DFT results

compound & space group & case & functional & remark & result & expt. \\
\hline
Ba$_2$LaO$_6$Ru & No. 148 & -1% [0001] uniaxial strain & HSE06 & not the ground state & largest local magnetic moment (spin contribution) 1.884 Bohr magnetons; strain energy 0.552 meV per atom; uniaxial stress (tension positive) -1.171 GPa & unstrained Ba2LaO6Ru (P-1): ordered moment = 1.96 μB (powder, for Ru, neutron diffraction) \\
Cs$_{5}$HBr$_{4}$ & Fmmm, #69 & Br-site S (site 2 of 2), substitution level 1/12 & GGA-PBEsol & - & largest local magnetic moment (spin contribution) 0.539 Bohr magnetons & - \\
Cr$_{4}$AgHgSe$_{8}$ & F$\bar{4}$3m, #216 & parallel spins & GGA-PBEsol & - & largest local magnetic moment (spin contribution) 2.707 Bohr magnetons; average DOS within approximately ±0.4 eV of the Fermi level 0.317 states/eV per atom; spin polarisation near the Fermi level 72.26 % & - \\
AgMn$_{2}$SbTe$_{4}$ & I$\bar{4}$2m, #121 & - & LDA & not the ground state & largest local magnetic moment (spin contribution) 4.524 Bohr magnetons & - \\
CuV$_{2}$F$_{12}$ & P$\bar{1}$, #2 & 2D slab, layer number N = 1 & rVV10 & - & largest local magnetic moment (spin contribution) 0.729 Bohr magnetons & - \\
ZnMoF$_{6}$ & R$\bar{3}$, #148 & - & PBEsol+SOC & - & largest local magnetic moment (spin contribution) 1.678 Bohr magnetons; magnitude of the largest atomic orbital magnetic moment 0.224 Bohr magnetons & - \\
K$_{2}$IrBr$_{6}$ & C2/m, #12 & neutral vacancy on the K sublattice, 36 atoms per supercell & HSE06 & - & largest local magnetic moment (spin contribution) 0.820 Bohr magnetons & - \\
LiVBr$_{4}$ & P2/m, #10 & parallel spins & rVV10 & - & largest local magnetic moment (spin contribution) 1.923 Bohr magnetons; average DOS within approximately ±0.4 eV of the Fermi level 0.527 states/eV per atom; spin polarisation near the Fermi level 99.99 % & - \\
Cu$_{2}$MnSiSe$_{4}$ & I$\bar{4}$2m, #121 & - & GGA-PBEsol & - & largest local magnetic moment (spin contribution) 4.032 Bohr magnetons; harmonic mean of the directional hole effective masses 0.288 m_e & - \\
NiZrGeAs & P4/nmm, #129 & P = 8 GPa & LDA & - & largest local magnetic moment (spin contribution) 0.000 Bohr magnetons & - \\
MnHg3Se4 & P-43m & +1% biaxial strain in the (111) plane, other dimensions held & HSEsol & - & largest local magnetic moment (spin contribution) 4.445 Bohr magnetons & - \\
trirutile Ta$_{2}$VO$_{6}$ & - & - & GGA-PBEsol & not the ground state & largest local magnetic moment (spin contribution) 2.162 Bohr magnetons & - \\
TiVO$_{3}$ & P2$_{1}$/m, #11 & (010) surface plane, slab thickness = 10.1 Å & r²SCAN & doubtful & largest local magnetic moment (spin contribution) 1.897 Bohr magnetons; average DOS within approximately ±0.2 eV of the Fermi level 0.196 states/eV per atom; spin polarisation near the Fermi level 86.10 % & - \\
TiCoPtGa & R3m, #160 & - & GGA-PBEsol & - & largest local magnetic moment (spin contribution) 1.263 Bohr magnetons & - \\
FeBi$_{2}$PbO$_{6}$ & R3, #146 & - & GGA-PBEsol & - & largest local magnetic moment (spin contribution) 1.650 Bohr magnetons & - \\
orthorhombic perovskite LaVO$_{3}$ & - & - & r²SCAN & not the ground state & largest local magnetic moment (spin contribution) 1.592 Bohr magnetons & ordered moment = 1.3 μB (distorted perovskite, for V, neutron scattering) \\
Ni$_{2}$V$_{2}$O$_{7}$ & C2/c, #15 & - & GGA-PBEsol & not the ground state & largest local magnetic moment (spin contribution) 1.477 Bohr magnetons & - \\
CuAlF$_{6}$ & R$\bar{3}$, #148 & (11$\bar{2}$0) surface plane, slab thickness = 4.8 Å & SOGGA & - & largest local magnetic moment (spin contribution) 0.000 Bohr magnetons & - \\
KMnVF$_{6}$ & P312, #149 & ε$_{biax}$ = -3% in the (0001) plane & SCAN & - & largest local magnetic moment (spin contribution) 4.607 Bohr magnetons & - \\
VInF3 & C2/m & - & HSEsol & - & largest local magnetic moment (spin contribution) 1.980 Bohr magnetons & - \\
SrMnSn$_{2}$O$_{7}$ & Ama2, #40 & - & r²SCAN & - & largest local magnetic moment (spin contribution) 2.950 Bohr magnetons & - \\
NaTiHfTe$_{4}$ & Cm, #8 & lattice fixed to that of NaCrHfTe$_{4}$ & HISS & - & largest local magnetic moment (spin contribution) 0.976 Bohr magnetons & - \\
KRbU$_{2}$O$_{6}$ & Fm$\bar{3}$m, #225 & - & HSE06 & - & largest local magnetic moment (spin contribution) 0.873 Bohr magnetons & - \\
In2MnMgF6 & Fm-3m & - & rev-vdW-DF2 & - & largest local magnetic moment (spin contribution) 4.543 Bohr magnetons & - \\
KPrO2 & R-3m & - & HSE06 & - & largest local magnetic moment (spin contribution) 1.918 Bohr magnetons & - \\
Ca$_{2}$FeN$_{2}$ & C2/m, #12 & - & HSE06 & not the ground state & largest local magnetic moment (spin contribution) 2.656 Bohr magnetons & - \\
HgCoC$_{4}$N$_{4}$Se$_{4}$ & I$\bar{4}$, #82 & ε$_{biax}$ = +0.8% in the (001) plane & LDA & - & largest local magnetic moment (spin contribution) 2.375 Bohr magnetons & - \\
Rb$_{2}$VCl$_{4}$Br$_{2}$ & I4/mmm, #139 & (101) surface plane, slab thickness = 11.5 Å & mBEEF & - & largest local magnetic moment (spin contribution) 1.149 Bohr magnetons & - \\
YbMn2Ge2 & I4/mmm & - & GGA-PBEsol & - & largest local magnetic moment (spin contribution) 2.009 Bohr magnetons & ordered moment = 3.03 μB (powder, for Mn, 10 K, neutron diffraction) \\
Ba$_{3}$Tb$_{2}$O$_{5}$Cl$_{2}$ & I4/mmm, #139 & - & r²SCAN & - & largest local magnetic moment (spin contribution) 5.828 Bohr magnetons & - \\
Co7Sn & Fm-3m & - & r²SCAN & - & largest local magnetic moment (spin contribution) 1.873 Bohr magnetons; ν$_{VRH}$ 0.319; v$_{L}$ (polycrystal) 5.441 km/s; transverse elastic wave velocity in the polycrystal 2.808 km/s; Θ$_{D}$ (elastic) 407.9 K & - \\
CaMnF$_{6}$ & R$\bar{3}$, #148 & under uniaxial strain of -1.5% in the [0001] direction & HISS & - & largest local magnetic moment (spin contribution) 2.653 Bohr magnetons; strain energy 0.368 meV per atom; uniaxial stress (tension positive) -0.386 GPa & - \\